formula  space group  system  functional  remark  result  measured
half-Heusler HoNiSb  -  -  r2SCAN+D3  -  lattice constant a 6.252 Å  a = 6.29 Å (diffraction)
P63/mmc Zr(10-11) on I4/mmm Ba2PbO4(001)  -  -  r2SCAN+rVV10 with HSE06 band edges  this method failed a lab check: a barrier's change between two metals on one substrate  electron barrier -0.583 eV; hole barrier 2.99 eV  -
film of TiAl on BP(110)  -  -  r2SCAN with HSE06 band edges  this method failed a lab check: a barrier's change between two contacts on one III–V crystal; this method failed a lab check: a barrier's change between two nitrides or other such compounds on Si or Ge  electron barrier 0.86 eV; hole barrier 1.09 eV  -
Ta(110) on a LaScO3(100) (orthorhombic perovskite structure) substrate  -  -  r2SCAN+rVV10  -  spacing 1.41 Å  -
Cl6 K2 Li1 Pu1  P21/c, #14  -  r2SCAN+rVV10  -  volume 26.5 Å³/atom  -
Ag5ZnSn  P4/mmm  -  DFT (r2SCAN)  -  electrons per atom (filled shells, Sn 5p) 3.2; band centre from the Fermi level (filled shells, Sn 5p) -3.17 eV  -
ZnMoTeO6  P21212  holes  HSE06 + SOC  -  highest power factor over relaxation time (300 K) 21 ×10¹⁰ W/(m K² s); highest power factor over relaxation time (600 K) 29 ×10¹⁰ W/(m K² s); highest power factor over relaxation time (900 K) 30 ×10¹⁰ W/(m K² s)  -
Cu1 In5 La1 Ni1  Imm2, #44  -  DFT (r2SCAN)  -  elastic constant (C11) 122 GPa; elastic constant (C12) 55.0 GPa; elastic constant (C13) 41.5 GPa; elastic constant (C22) 138 GPa; elastic constant (C23) 64.4 GPa; elastic constant (C33) 108 GPa  -